Simulation summary

compound & space group & system & theory & remark & result & measured \\
\hline
Ra2In2O5 & Ima2 & Sn on In's site, site 4a at 0 0 0.5 & HSE06 & - & transition level above valence band (+1/0) 1.87 eV; transition level below conduction band (+1/0) 0.01 eV & - \\
NaVO5As & P2_1/c & - & r²SCAN+U & - & net magnetic moment 0.00 μB per atom & - \\
CSe2 (carbon diselenide) & R-3m & - & HSE06+BSE & - & binding energy of the lowest direct exciton 2.350 eV; energy of the lowest bright exciton 2.650 eV & - \\
AuRb2I8 & C2/m & - & r²SCAN+rVV10 & - & field gradient Vzz (Rb) -1.13 ×10²¹ V/m²; field gradient's asymmetry (Rb) 0.06; quadrupole coupling size (Rb) 3.66 MHz; highest NQR line (Rb) 1.83 MHz & - \\
InPd9Nb2 & P4/mmm & - & r2SCAN & - & bulk modulus 190 GPa & - \\
2H-gallium(II) sulfide & - & Re_Ga center, 1/16 substitution & HSE06+D3(BJ) & doubtful: it includes the strain energy of another functional's geometry & substitution energy 4.12 eV & - \\
Y2Ba2O5 & P4/mmm & - & r2SCAN & - & nearest neighbours (Y–O) 2.11 Å; nearest neighbours (Ba–O) 2.81 Å & - \\
bixbyite In2O3 & Ia-3 & Mg on In's site next to W on In's site & HSE06 & - & binding energy (positive if they attract) (Fermi level at mid-gap) 1.27 eV; binding energy (positive if they attract) (Fermi level at the conduction band's bottom) 1.27 eV; binding energy (positive if they attract) (between neutral defects) 3.11 eV & - \\
MoLiPO & Pmma & (100) plane strained biaxially by +2.4% & PBEsol+DMFT & - & largest lasting moment of a d shell in the paramagnet 0.713 μB; largest instantaneous moment of a d shell 1.866 μB; mass enhancement of the quasiparticles 1.684 & - \\
ordered Mg0.5Cd0.5Te & I-42d & vanadium incorporated on the Mg sublattice & r²SCAN+rVV10 with HSE06 band edges & - & unpaired electrons (charge +1) 2; unpaired electrons (charge 0) 3 & - \\
Ti2SiN & P6_3/mmc & - & PBEsol+DMFT & - & largest lasting moment of a d shell in the paramagnet 0.078 μB; largest instantaneous moment of a d shell 1.560 μB; mass enhancement of the quasiparticles 1.147 & - \\
CuTi2ZrN & P4/mmm & - & r2SCAN & - & field gradient Vzz (N) 0.59 ×10²¹ V/m²; field gradient's asymmetry (N) 0.00; quadrupole coupling size (N) 0.291 MHz; highest NQR line (N) 0.218 MHz & - \\
graphite-structured C(0001)/Ta(110) interface & - & - & r²SCAN+rVV10 & - & spacing 2.07 Å & - \\
NiCa2Si & Amm2 & - & r2SCAN & - & wavelength (dip in reflectance) 440 nm; reflectance (dip in reflectance) 34 % & - \\
Al4Ga2NiLa & P4/mmm & - & r2SCAN & - & unscreened plasma energy of free electrons 4.22 eV; least unscreened plasma energy over polarisations 3.54 eV; lowest plasmon 14.72 eV; sunlight absorbed by an opaque piece 43 %; daylight through a 10 nm film 21 %; width of hyperbolic range 0.00 eV & - \\
spinel Ge2SiN4 & - & - & GLLB-SC & - & theoretical smallest direct gap 3.518 eV & - \\
HgAg2GeTe2S2 & C2 & V_Ge center, in the growth environment that most promotes this defect & r²SCAN+rVV10 with HSE06 band edges & - & formation energy with Fermi level at valence band top (charge -4) 5.94 eV & - \\
Ag2Pt2Li & P6_3/mmc & - & r2SCAN & - & net magnetic moment 0.00 μB per atom & - \\
TaIrCsO6 & Imma & - & r2SCAN & - & net magnetic moment 0.00 μB per atom & - \\
CsLiSO4 & Pnma & - & BLYP & - & volume 17.8 Å³ per atom & volume 16.25 Å³/atom (diffraction) \\
C13H14Cl2F6N3P & P-1 & - & r²SCAN+rVV10 & - & field gradient Vzz (P) -0.52 ×10²¹ V/m²; field gradient's asymmetry (P) 0.10 & - \\
Ru2Mo3V4 & P-3m1 & under 4 GPa pressure & r2SCAN & - & density of states within about 0.2 eV of the Fermi level 0.658 states/eV per atom & - \\
InLaS3 & Pnma & electrons & HSE06+SOC & - & highest power factor over relaxation time (300 K) 6.8 ×10¹⁰ W/(m K² s); highest power factor over relaxation time (600 K) 17 ×10¹⁰ W/(m K² s); highest power factor over relaxation time (900 K) 24 ×10¹⁰ W/(m K² s) & - \\
tetragonal beta-bismuth oxide & - & - & r2SCAN & - & theoretical least direct gap 2.10 eV; theoretical band gap with spin-orbit coupling 1.93 eV & band gap 2.58 eV (β, tetragonal), band gap 2.58 eV (β, indirect) \\
CaAg2 & Imma & - & PBEsol & - & lowest optical phonon at the zone centre (negative if imaginary) 56.93 cm⁻¹ & - \\
CrFeCuO4 & P4_122 & - & r²SCAN+U & - & mean Bader charge (Cu) 1.21 e; mean Bader charge (Fe) 1.91 e; mean Bader charge (Cr) 1.86 e; mean Bader charge (O) -1.24 e & - \\
Co3Cu5Sr6Ba2O24 & P2 & - & r²SCAN+U & - & mean Bader basin volume (Ba) 19.4 Å³; mean Bader basin volume (Sr) 15.1 Å³; mean Bader basin volume (Cu) 7.2 Å³; mean Bader basin volume (Co) 6.8 Å³; mean Bader basin volume (O) 11.5 Å³ & - \\
MgAg2GeTe4 & I-4 & - & r²SCAN+rVV10 & - & volume 31.4 Å³ per atom & - \\
H3O5LiS & Pna2_1 & O_i center, in the growth environment that most promotes this defect & r²SCAN with HSE06 band edges & - & formation energy with Fermi level at valence band top (charge +2) 1.27 eV; formation energy with Fermi level at valence band top (charge +1) 1.54 eV; formation energy with Fermi level at valence band top (charge 0) 3.49 eV; formation energy with Fermi level at valence band top (charge -1) 5.68 eV; formation energy with Fermi level at valence band top (charge -2) 10.23 eV & - \\
ZrY2CaO6 & R3 & V_O center, 9b site (0.06, 0.67, 0.27) & r²SCAN with HSE06 band edges & further charges may be stable & zero phonon line (hole capture at charge +1) 3.27 eV; mean phonon energy (hole capture at charge +1) 50 meV; emission peak if radiative (hole capture at charge +1) 2.18 eV & - \\
Co5SiB2 & I4/mcm & - & r2SCAN & - & elastic constant (C11) 355 GPa; elastic constant (C12) 233 GPa; elastic constant (C13) 179 GPa; elastic constant (C33) 335 GPa; elastic constant (C44) 144 GPa; elastic constant (C66) 98.9 GPa & - \\
LiSb3O8 & P2_1/c & - & r2SCAN & - & electron density of states mass 0.35 m_e; effective density of conduction states at 300 K 5.1e+18 per cm³; distance to the next conduction band 1.77 eV; hole mass 1.7 m_e; hole density of states mass 1.7 m_e; effective density of valence states at 300 K 5.4e+19 per cm³ & - \\